Simulation summary

1. CoTaO4 (P2/c): r2SCAN+U n-type DOS effective mass 5.9 mₑ, N_c at 300 K 3.6e+20 cm^-3, energy difference between the first and second conduction bands 0.00 eV, hole effective mass 2.2 mₑ, valence band DOS mass 2.2 mₑ, VB effective density of states at 300 K 8.2e+19 cm^-3
2. SrFe2AmO6 (Pmn21): r2SCAN+U V_zz at the Sr nucleus 7.08 ×10²¹ V/m², Sr-site field-gradient asymmetry parameter 0.22, magnitude of e²qQ/h at the Sr site 52.2 MHz, Sr NQR frequency ν_NQR (highest line) 8.67 MHz, V_zz at the Fe nucleus -3.19 ×10²¹ V/m², Fe-site field-gradient asymmetry parameter 0.41
3. antifluorite Na2S (Fm-3m): r2SCAN V/N 23 Å³ per atom [measured: volume = 23.39 Å³/atom (diffraction)]
4. orthorhombic Ga2AlBP4 (Amm2), -3% [010] uniaxial strain: GFN1-xTB (tight binding) E(ε) − E(0) 6.975 meV per atom, stress along the uniaxial loading direction (positive for tension) -3.877 GPa
5. rhombohedral Ba2OsBiO6 (R-3): HSE06 (remark: not the ground state) net magnetic moment μ 0.3 μ_B/atom
6. LaMoO4Br (Pc): r2SCAN average Bader charge of La 2.23 e, average Bader charge of Mo 2.78 e, average Bader charge of O -1.08 e, average Bader charge of Br -0.71 e
7. calcite-type ScBO3 (R-3c), B vacancy: r2SCAN with HSE06 band edges number of unpaired electrons in the +2 charge state 1, number of unpaired electrons in the +1 charge state 0.00, number of unpaired electrons in the -2 charge state 1, number of unpaired electrons in the -3 charge state 0.00
8. Co18Ni14IrCu11 (R-3m): r2SCAN (remark: the magnetic order is undecided) net magnetic moment μ 1.0 μ_B/atom